[r²SCAN] CrThS3 (Pnma): separation of the two highest valence bands in the VBM spin channel = 0.00 eV
[r2SCAN+rVV10] BaAsSe3 (P21/c), self-trapped electron (remark: the carrier may be free): self-trapping energy = 0.18 eV, energy level below the conduction band minimum = 0.59 eV, lattice deformation energy = 0.41 eV
[r2SCAN+rVV10 with HSE06 band edges] BaCaTe4 (P4/nbm), Ca vacancy, in the growth that favours it most (remark: further charges may be stable): ΔHf (EF = E_VBM + Eg/2) = -0.03 eV
[PBEsol] La3Rh9P2 (P-3m1), S atom occupying a P lattice site (SP), 1 of 4 replaced: electronic density of states near the Fermi level (within about 0.4 eV) = 0.564 states/eV per atom
[r²SCAN] BaMn2P2 (I4/mmm): average volume per atom = 21.3 Å^3/atom; vs measured: volume 21.29 Å³/atom (diffraction)
[GAM] CuAlS2 (P63/mmc), -1.2% strain applied along the [11-20] axis: lowest zone-center optical phonon frequency (negative if imaginary) = 25.37 cm⁻¹, mean clamped-ion dielectric constant = 6.145, n_avg (long-wavelength limit, mean over directions) = 2.479; vs measured: unstrained CuAlS2 (chalcopyrite, I-42d): refractive index 2.4
[r2SCAN+D3(BJ)] VTe2 (R3m), 2D sheet, layer count 3: cleavage energy = 0.42 J/m2
[HISS] Ga2Al2N3As (Cmm2): lowest zone-center optical phonon frequency (negative if imaginary) = 149.2 cm⁻¹
[r2SCAN shifted to the HSE06 gap with spin–orbit coupling] AlGeTe3 (P-31m): long-wavelength index of refraction = 3.30, electronic part of the relative permittivity (εel) = 10.9, refractive index at a wavelength of 589 nm = 4.23, Δn(λ → ∞) = 0.669, 589 nm birefringence = 1.263, direct absorption onset at α = 1 μm⁻¹ = 1.72 eV
[r²SCAN] AgCa2Br5 (C2/c): lowest zone-center optical phonon frequency (negative if imaginary) = -32.18 cm⁻¹, mean clamped-ion dielectric constant = 3.789, n_avg (long-wavelength limit, mean over directions) = 1.946
[AFQMC on cohesion (against r2SCAN)] SrAl2Sb2O7 (R32): AFQMC correction to the cohesive energy = -0.01 eV per atom
[r²SCAN] BiScO3 (C2/m): calculated smallest valence-to-conduction band separation at the same k-point = 3.33 eV, calculated SOC-corrected band gap = 2.48 eV
[LDA] Zr2Sn2PtS10 (P-3m1): me* = 0.58 m₀
[r²SCAN] BaCaAu2P2 (P-3m1): modulus of elasticity in shear = 39.4 GPa, modulus of elasticity = 99.8 GPa, lateral contraction ratio ν = 0.26, density ρ = 7.58 g/cm^3, bulk modulus −V(∂P/∂V) = 68.1 GPa, universal anisotropic index = 0.52
[r²SCAN] YZrIr (P31m), neutral N interstitial defect (N_{i}), 27-site supercell: electronic density of states near the Fermi level (within about 0.4 eV) = 0.843 states/eV per atom
[r2SCAN+rVV10] amorphous Ta52Bi35Ge13 oxide (remark: a learned potential made the glass; this method failed its lab check; its conductivities tend to be low): AF thermal conductivity at 100 K = 0.309 W/(m·K), AF thermal conductivity at 150 K = 0.412 W/(m·K), AF thermal conductivity at 200 K = 0.487 W/(m·K), AF thermal conductivity at 250 K = 0.542 W/(m·K), AF thermal conductivity at 400 K = 0.635 W/(m·K), AF thermal conductivity at 500 K = 0.665 W/(m·K)
[GLLB-SC] Mg3Cd2HgSe6 (P3m1): me* = 0.14 m₀
[r2SCAN+U shifted to the HSE06 gap] CrSbO4 (Cmmm): a-axis refractive index at 589 nm = 2.08, refractive index n along [010] at λ = 589 nm = 2.02, RI at 589 nm (along c) = 2.16
[r2SCAN+U+rVV10] Sn2VCl6 (P21/c): me* = 0.74 m₀
[r²SCAN] PdPtB (Fdd2): optical dielectric constant (real part, 633 nm) = -1.9, Im(ε) at 633 nm = 18
[PBEsol+U] SrPbF6 (R-3m): lowest zone-center optical phonon frequency (negative if imaginary) = -69.69 cm⁻¹, mean clamped-ion dielectric constant = 2.719, n_avg (long-wavelength limit, mean over directions) = 1.649
[r²SCAN] YMg2Ga (P4/mmm): mean atoms-in-molecules (AIM) basin volume for Y = 18.7 Å³, mean atoms-in-molecules (AIM) basin volume for Mg = 15.6 Å³, mean atoms-in-molecules (AIM) basin volume for Ga = 39.3 Å³
[r²SCAN] MgAs2O6 (P-31m), T/K = 600: phonon frequency at which cumulative κ_lat reaches 50% of the total = 127 cm⁻¹, phonon frequency at which cumulative κ_lat reaches 90% of the total = 372 cm⁻¹
[r2SCAN+U] Mg14NiMnO16 (Pmmm) (remark: without LO-TO splitting): top zone-centre optical mode = 630 cm⁻¹
[r²SCAN] GaTi3N4 (P3m1), no spin: density ρ = 5.57 g/cm^3, cohesive energy = 5.98 eV per atom, total DOS at the Fermi energy = 0.352 per eV per atom
[PBEsol, with HSE06's band energies] berndtite (SnS2) (P-3m1): acoustic phonon contribution to electron resistivity (to the nearest 5%) = 15 %, momentum relaxation time τm of electrons = 14 fs, μn from full matrix elements, maximum over axes = 63 cm2/V·s, absolute value of the Seebeck coefficient S at n = 10¹⁸ cm⁻³ (n-type, same model) = 510 μV K⁻¹, DOS effective mass m*d of electrons with HSE06 band energies = 1.76 m₀, electron mobility perpendicular to the c axis = 63 cm2/V·s
[r²SCAN] TaTc (Pm-3m): calculated SOC-corrected band gap = 0.00 eV
[r²SCAN] V3Pd4 (P6/mmm): CIE 1976 lightness = 82, a* value = 0.00, b* (CIELAB color) = 0.00, CIELAB chroma C* = 0.00
[HSE06 with spin–orbit coupling] TeSe2 (R-3m): undoped Seebeck coefficient α at 300 K (scattering rate ∝ DOS) = -365 μV K⁻¹, undoped Seebeck coefficient α at 600 K (scattering rate ∝ DOS) = -172 μV K⁻¹, undoped Seebeck coefficient α at 900 K (scattering rate ∝ DOS) = -112 μV K⁻¹
[r²SCAN] VRh3In2 (P4/mmm): resistivity–mean free path product along the worst axis = 28.1 ×10⁻¹⁶ Ω m²
[r²SCAN] Co2RuInN (P4/mmm): mean atoms-in-molecules (AIM) basin volume for Co = 11.0 Å³, mean atoms-in-molecules (AIM) basin volume for Ru = 15.2 Å³, mean atoms-in-molecules (AIM) basin volume for In = 15.4 Å³, mean atoms-in-molecules (AIM) basin volume for N = 8.0 Å³
[r²SCAN] Sr2PdAl3 (P63/mmc): mean Bader charge on strontium atoms = 1.24 e, mean Bader charge on palladium atoms = -2.01 e, mean Bader charge on aluminum atoms = -0.15 e